When Co3B (Pnma) is measured, the saturation moment per atom is 0.84 μB (printed per 3d atom). Co3B [No. 82] was studied in r²SCAN, where its μ0M equals 1.43 T and its electron spin polarisation at εF equals -61 %.

Within HSE, olivine-type Ca2GeO4 is found to have a computed minimum direct energy gap of 5.56 eV.

Within r²SCAN, PaPu2O8 [No. 1] is found to have a formation energy from the elements of -3.07 eV atom⁻¹.

Within r²SCAN+rVV10, K6MgBr8 [No. 225] is found to have a lattice vibrational free energy at 50 K of 18 meV per atom, a lattice vibrational free energy at 100 K of 11 meV per atom, a lattice vibrational free energy at 200 K of -19 meV per atom, a lattice vibrational free energy at 298 K of -60 meV per atom, a lattice vibrational free energy at 600 K of -230 meV per atom and a lattice vibrational free energy at 1000 K of -516 meV per atom.

Within r²SCAN, Y2Co2GeSiC [No. 8] is found to have a Ge-site Vzz of 8.76 ×10²¹ V/m², a Ge-site field-gradient asymmetry parameter of 0.11, a magnitude of e²qQ/h at the Ge site of 41.5 MHz, a frequency of the uppermost Ge NQR line of 6.91 MHz, a Si-site Vzz of 4.13 ×10²¹ V/m² and a Si-site field-gradient asymmetry parameter of 0.12.

Within PET-OMAD-S (machine-learned potential), BaZnPbGa2 [Imm2] is found to have an arithmetic mean of the Voigt and Reuss shear moduli of 19.46 GPa, a polycrystalline Young's modulus (Hill) of 51.03 GPa, a νH of 0.311, a longitudinal sound velocity vl (polycrystalline) of 3.077 km s⁻¹, a vt (polycrystal) of 1.612 km s⁻¹ and an elastic Debye temperature θD of 185.2 K.

Experiment gives NaVS2 (R3m) a volume of 16.98 Å³/atom (diffraction). Within r²SCAN, NaVS2 [I-42d] is found to have an atomic volume of 23.6 Å^3/atom.

Within r²SCAN, 211 MAX phase V2AlC (+3% uniaxial strain along [1-100]) is found to have a lowest optical phonon frequency at Γ (imaginary shown as negative) of 110.8 cm⁻¹.

Within r²SCAN+rVV10, a configurationally random alloy of HfO0.128S1.872 [No. 164] is found to have a mean nearest-neighbour Hf–S distance of 2.54 angstrom and a mean nearest-neighbour Hf–O distance of 2.10 angstrom.

Within HSE, BaZn2P2 [Pnma] is found to have a computed minimum direct energy gap of 0.94 eV and a computed Eg^SOC of 0.93 eV.

CsFe(SO4)2 [P-3] (at 300 K) was studied in r²SCAN+U, where its 90% quantile of the κL-weighted phonon frequency distribution equals 262 cm⁻¹.

Interstitial N in amorphous HfO2 (mean over sites) was studied in HSE (remark: this method failed its lab check; a learned potential made the glass), where its charge-state transition level (+/0) referenced to the VBM equals 2.52 eV, its charge-state transition level (+/0) under the CBM equals 3.10 eV, its charge-state transition level (0/-) referenced to the VBM equals 2.47 eV, its charge-state transition level (0/-) under the CBM equals 3.15 eV, its charge-state transition level (-/2-) referenced to the VBM equals 3.48 eV and its charge-state transition level (-/2-) under the CBM equals 2.14 eV.

V5O8 [Pbca] was studied in r²SCAN+U, where its formation energy from the elements equals -2.48 eV atom⁻¹.

Ti2Ag5 [No. 166] was studied in EAM (force field), where its bulk elastic modulus equals 99 GPa.

BeSnN2 [No. 33] (at 300 K) was studied in r²SCAN, where its 50% quantile of the κL-weighted phonon frequency distribution equals 73 cm⁻¹ and its 90% quantile of the κL-weighted phonon frequency distribution equals 164 cm⁻¹.

ZrGa2 [No. 141] was studied in r²SCAN, where its CIE 1976 lightness equals 79, its redness (a*) equals 0.00, its colour coordinate b* equals -1 and its C*ab equals 2.